DFT results

Within r2SCAN+U, monoclinic beryllium manganese protactinium oxide (BeMnPaO5) (space group C2/c) is found to have a manganese site moment of 3.30 μB.
Within r2SCAN+rVV10, Pb3EuCl8 (space group R-3m) is found to have a europium site moment of 6.82 μB.
Within r²SCAN, tetragonal intermetallic Sc4Co3Pd (space group P4/mmm) is found to have a scandium site moment of -0.29 μB and a palladium site moment of 0.10 μB.
monoclinic strontium cerium neptunium nitride (Sr2CeNpN4) (space group P2/m) was studied in r²SCAN, where its cerium site moment equals 0.10 μB and its neptunium site moment equals 2.65 μB.
cubic intermetallic ZrCoNiIn (space group F-43m) was studied in r²SCAN, where its zirconium site moment equals -0.05 μB, its cobalt site moment equals 1.58 μB and its nickel site moment equals 0.56 μB.
Within r²SCAN, orthorhombic intermetallic Co2Al (space group Cmmm) is found to have an aluminum site moment of -0.06 μB.
Within r2SCAN+rVV10, tetragonal cesium technetium phosphide (CsTcP) (space group P4/nmm) is found to have a technetium site moment of 0.32 μB.
monoclinic C4H12CuN2O4 (space group P21/c) was studied in r2SCAN+rVV10, where its copper site moment equals 0.65 μB.
Within r2SCAN+rVV10, cubic francium rubidium plutonium chloride (Fr2RbPuCl6) (space group Fm-3m) is found to have a plutonium site moment of 4.68 μB.
tetragonal intermetallic YTaFe2 (space group P4/mmm) was studied in r²SCAN, where its yttrium site moment equals -0.20 μB, its tantalum site moment equals -0.44 μB and its iron site moment equals 2.42 μB.
Within r2SCAN+rVV10, trigonal europium ytterbium nitride (Eu2YbN2) (space group P-3m1) is found to have a europium site moment of 6.54 μB.
Within r²SCAN, monoclinic intermetallic Co2Rh2IrPt2 (space group C2/m) is found to have a cobalt site moment of 2.20 μB, a rhodium site moment of 0.58 μB, an iridium site moment of 0.56 μB and a platinum site moment of 0.20 μB.
Within r²SCAN, tetragonal intermetallic Cr2MnCo (space group P4mm) is found to have a manganese site moment of 3.35 μB and a cobalt site moment of 1.36 μB.
Within r2SCAN+rVV10, Cr2SeSBr2 (space group Pmm2) is found to have a selenium site moment of -0.13 μB and a sulfur site moment of -0.13 μB.
Within r²SCAN, GdCr2Si2 (space group I4/mmm) is found to have a gadolinium site moment of 7.08 μB.
Tl2SrNpF8 (space group Pmmm) was studied in r²SCAN, where its neptunium site moment equals 2.61 μB.
Within r2SCAN+rVV10, monoclinic manganese tantalum telluride (MnTaTe4) (space group P2/m) is found to have a manganese site moment of 3.91 μB and a tantalum site moment of 0.33 μB.
Within r²SCAN, LaNbNi10 (space group Pmmm) is found to have a lanthanum site moment of -0.06 μB and a niobium site moment of -0.13 μB.
Within r²SCAN, Ca3ScSe4 (space group Cmmm) is found to have a scandium site moment of 0.10 μB.
Heusler Co2MnGe was studied in r²SCAN, where its cobalt site moment equals 1.04 μB, its manganese site moment equals 3.17 μB and its germanium site moment equals -0.05 μB. In experiments on Co2MnGe (Fm-3m), the ordered moment is 0.75 μB (for Co, spin moment, neutron scattering) and the ordered moment is 3.25 μB (for Mn, XMCD).
trigonal lithium nickel technetium oxide (LiNiTc2O8) (space group P-3m1) was studied in r2SCAN+U, where its nickel site moment equals 1.63 μB and its technetium site moment equals -0.19 μB.
tetragonal intermetallic CeCdBi2 (space group I4/mmm) was studied in r2SCAN+rVV10, where its cerium site moment equals 1.12 μB.
Within r²SCAN, rhombohedral intermetallic Hf3Co8Pd (space group R3m) is found to have a palladium site moment of 0.10 μB.
Within r2SCAN+U, monoclinic cesium rubidium plutonium bromide (CsRbPuBr6) (space group Cc) is found to have a plutonium site moment of 4.02 μB.
Within r²SCAN, cubic manganese indium chromium selenide (MnInCr4Se8) (space group F-43m) is found to have a manganese site moment of 4.28 μB, an indium site moment of 0.04 μB and a chromium site moment of 3.17 μB.
orthorhombic manganese iron silicide (MnFe4Si3) (space group Amm2) was studied in r²SCAN, where its manganese site moment equals 3.17 μB.
RhPd12Cu3 (space group P4/mmm) was studied in r²SCAN, where its rhodium site moment equals 1.23 μB.
Within r²SCAN, orthorhombic intermetallic NbNiRuRh (space group Pmmm) is found to have a nickel site moment of 0.14 μB, a ruthenium site moment of 0.07 μB and a rhodium site moment of 0.08 μB.
Within r²SCAN, monoclinic intermetallic BaSr3Mg (space group C2/m) is found to have a barium site moment of -0.07 μB.